LDA run on HfZrSe3Te [Pm, #6], two-dimensional (2D) nanosheet, N = 2 layers finished: energy of cleavage = 0.3 J/m^2
PET-OMat-S (machine-learned potential) run on Fe6AlAsN2 [I-42m, #121] finished: mean atomic volume = 11 Å³/atom
r²SCAN run on Rb2NaLuF6 [Fm-3m, #225] finished: D_calc = 4.77 g cm⁻³, decomposition energy (negative if stable) = -16 meV/atom, cohesive energy of the solid = 4.79 eV/atom
GGA-PBEsol run on Al2CGe [P63/mmc] finished: D_calc = 4.392 g cm⁻³, average nearest-neighbor distance = 2.242 Å, length of lattice vector a = 3.082 Å, cell length c = 12.74 Å, average of the 3 shortest interatomic distances from the Al site = 2.060 Å
GGA-PBEsol run on rock-salt PbTe [Fm-3m] (remark: without LO-TO splitting) finished: maximum zone-center phonon frequency (no LO-TO splitting) = 42 cm^-1 [measured: highest zone-centre phonon = 31.46 cm⁻¹ (rocksalt, 296 K, inelastic neutron scattering)]
HSE run on InSb2S4Cl [C2/m, #12] finished: theoretical E_gap = 2.2 eV [measured: band gap = 1.8 eV (UV-vis diffuse reflectance)]
GGA-PBE run on CaYTc4 [F-43m, #216] finished: ΔEf = 0.1 eV/atom
r2SCAN+U run on La2FeScO6 [R-3, #148] finished: highest magnetic moment on any atom = 4.01 Bohr magnetons, magnetisation μ0M = 0.00 T, lowest energy among non-FM spin configurations, referenced to FM = -7 meV per magnetic atom
r²SCAN run on Zr2Ni2H [Pm, #6] finished: bulk elastic modulus = 147 GPa
r²SCAN run on Ru7As [P-6m2] finished: D_calc = 11.89 g cm⁻³, decomposition energy (negative if stable) = 222 meV/atom, cohesive energy of the solid = 5.73 eV/atom, Fermi-level density of states = 0.96 per eV per atom
GGA-PBEsol run on zinc-blende ZnS [F-43m], +2% uniaxial strain along [110] (remark: doubtful) finished: average lateral strain = -0.570 %
r²SCAN run on LuHgBr3 [Pm-3m] finished: mean atomic volume = 33 Å³/atom
r2SCAN+rVV10 run on CsSbTe3 [P2_1/c, #14] finished: D_calc = 5.31 g cm⁻³, decomposition energy (negative if stable) = 25 meV/atom, cohesive energy of the solid = 2.73 eV/atom
r2SCAN+rVV10 run on KBa4Bi3O [I4/mcm] finished: wave-like tunneling fraction of the lattice thermal conductivity at 300 K from r2SCAN with van der Waals corrections = 9 %, mode-averaged phonon linewidth normalized by frequency at 300 K in r2SCAN with van der Waals corrections = 1.8 %, Λ50 at 300 K (phonon BTE, r2SCAN) = 27.1 nm, directionally averaged lattice thermal conductivity κl at 300 K for a monoisotopic composition (Peierls–Boltzmann equation, r2SCAN) = 1.01 W m⁻¹ K⁻¹, four-phonon contribution to the total scattering rate of heat-carrying phonons at 300 K (BTE, r2SCAN) = 15 %, maximum directional lattice thermal conductivity at 300 K from the Boltzmann transport equation with r2SCAN = 1.04 W m⁻¹ K⁻¹
r2SCAN+U run on MgFeMo2O8 [P2/c, #13] finished: D_calc = 5.03 g cm⁻³
r²SCAN run on TiSiC2 [P-4m2, #115] finished: frequency of the lowest Γ-point optical mode (negative values denote imaginary frequencies) = 272.0 cm^-1